DFT results

formula	symmetry	system	method	remark	result	experiment
tetragonal Tl₃HgBr₅	I4/mcm	-	HSE	-	theoretical least direct gap 2.55 eV	-
(112̄0)-oriented trigonal ordered Mg₀.₅Zn₀.₅O surface	P3m1	film thickness 4.9 Å	PBEsol+D3	doubtful: it includes the strain energy of another functional's geometry	surface energy 1.6 J/m²	-
tetragonal AlBAs₂	P4̄m2	under 2 GPa pressure	PET-OMat-S (machine-learned potential)	-	mean lattice thermal conductivity at 300 K 82.59 W/(m K); lattice thermal conductivity across the c axis at 300 K 86.90 W/(m K); lattice thermal conductivity along the c axis at 300 K 73.98 W/(m K); mean lattice thermal conductivity at 300 K with a single isotope of each element 83.63 W/(m K)	-
perovskite NaWO₃	-	-	PBEsol, harmonic	-	lowest optical phonon at Γ (negative if imaginary) by PBEsol 112 cm⁻¹; highest phonon at Γ without the LO shift by PBEsol 676 cm⁻¹; lowest phonon among the waves that double the cell (negative if imaginary) by PBEsol -57 cm⁻¹; most imaginary phonon (negative, or 0 if there is none) by PBEsol -57 cm⁻¹; top of the phonon spectrum by PBEsol 894 cm⁻¹; frequency of the octahedra's tilt (negative if imaginary) by PBEsol -33 cm⁻¹	-
LaHCl	R-3m	-	vdW-DF-cx	-	volume 22 Å³ per atom	-
NaZnGe	P4/nmm	-	GGA-PBEsol	-	energy of formation -0.1 eV per atom	-
NaSnP	P63mc	-	vdW-DF3-opt2	-	net moment 0.0 μB per atom	-
tetragonal CaCl₂	-	-	HSE	-	volume 29 Å³ per atom	CaCl2 (Pnnm): volume = 28.09 Å³/atom (diffraction)
Na4Si3B3O12Cl	P-43n	-	r2SCAN, of the electrons alone, at long wavelengths	-	birefringence 0.000; refractive index 1.535	-
trigonal SnSSe	P3̄m1	substitutional tantalum impurity at the tin site (Ta_Sn), 25% Ta-doped	B3LYP	doubtful: the step to a band edge, which was taken from another method's bands, may not hold here	theoretical gap between filled and empty levels 0.000 eV	-
orthorhombic CoFeCl₄	Imma	-	r2SCAN+U	-	largest atomic moment 3.62 μB; magnetisation 0.62 T; lead of parallel spins over the best other order 1 meV per magnetic atom	-
monoclinic RbAlMoI₇	P2₁	-	r2SCAN+rVV10	-	volume 41 Å³ per atom	-
monoclinic U₂W₃Si₄	P2₁/c	-	GGA-PBE	-	volume 17 Å³ per atom	-
α-PtO₂	P3̄m1	-	r2SCAN+rVV10	-	barrier to sliding 5.23 meV/Å²; barrier to sliding, at the harder gap if there are two 5.23 meV/Å²	-
monoclinic MnFeO(PO₄)	C2/c	-	r2SCAN+U+rVV10	-	volume 11 Å³ per atom	-
monoclinic LiLa₂TaO₆	C2/m	-	r²SCAN	-	net moment 0.0 μB per atom	-
monoclinic IrSe₂Br	P2₁/c	-	HSE	-	theoretical least direct gap 2.00 eV	-
LiI	Fm-3m	-	DFT-LDA	-	Poisson's ratio (Hill average) 0.229; longitudinal speed of sound in a polycrystal 3.276 km/s; transverse speed of sound in a polycrystal 1.942 km/s; elastic Debye temperature 220.6 K	Poisson's ratio = 0.261 (rock salt, single crystal, 295 K, Hill average of single-crystal constants, ultrasonic pulse), longitudinal speed of sound = 2.846 km/s (isotropic speed), transverse speed of sound = 1.609 km/s (NaCl structure, polycrystal, derived from elastic constants and density, VRH average), Debye temperature = 176 K (from elastic constants)
monoclinic LuI₂Br	C2/m	-	r2SCAN+rVV10	-	highest vibration at Γ, without the longitudinal shift 172 cm⁻¹; strongest Raman line between 120 and 400 cm⁻¹ 131 cm⁻¹; scattering efficiency of the strongest Raman line between 120 and 400 cm⁻¹ 259.1 10⁻⁹ per cm and steradian; scattering efficiency of all the Raman lines between 120 and 400 cm⁻¹, longitudinal ones aside 317.9 10⁻⁹ per cm and steradian; share of the strongest Raman line between 120 and 400 cm⁻¹ in the spectrum's area 34 %	-
monoclinic SiBrCl	P2₁/m	temperature: 300, carriers: holes, doping: 19	AMSET in r2SCAN with spin-orbit coupling	-	mobility of holes at 300 K by AMSET 20 cm²/(V s); Seebeck coefficient with 10¹⁹ holes per cm³ at 300 K by AMSET 392 μV/K; peak power factor with holes at 300 K by AMSET 10.6 μW/(cm K²)	-
orthorhombic YCoSn	Pnma	-	GGA-PBE	-	largest atomic moment 0.74 μB; magnetisation 0.00 T; size of the spin polarisation at Fermi level 0.0 %; lead of parallel spins over the best other order -14 meV per magnetic atom	-
GaAl2AsN4	I-42m	-	PET-MAD-S 1.6 (machine-learned potential)	-	volume 12 Å³ per atom	-
trigonal NbAlC₂	P3m1	-	r²SCAN	-	resistivity times mean free path, ρλ (in the basal plane) 46.69 10⁻¹⁶ Ω m²; resistivity times mean free path, ρλ (along c) 74.74 10⁻¹⁶ Ω m²; Poisson's ratio (Hill average) 0.318; longitudinal speed of sound in a polycrystal 6.805 km/s; transverse speed of sound in a polycrystal 3.518 km/s; elastic Debye temperature 505.1 K	-
Bi₂SeTe₂	-	free-standing 2D crystal	HSE	-	theoretical smallest direct gap 1.760 eV	-